DFT results

## rhombohedral platinum (space group R-3m)
CHGNet 0.3.0 (machine-learned potential) results
K0: 228 GPa
experiment: Pt (Fm-3m): bulk modulus = 278.3 GPa (300 K)

## orthorhombic ScAuSnS2Se (space group Cmcm), (010) slab, 21.0-Å-thick slab
r2SCAN results
surface energy γ: 0.26 J m-2

## α-hafnium
r²SCAN0 results
unit-cell edge length a: 3.217 Å
c-axis lattice parameter: 5.067 Å
experiment: a = 3.197, c = 5.058 Å (diffraction)

## Sr2SnBi2 (space group Immm)
HSE06 results
calculated band-gap energy: 0.00 eV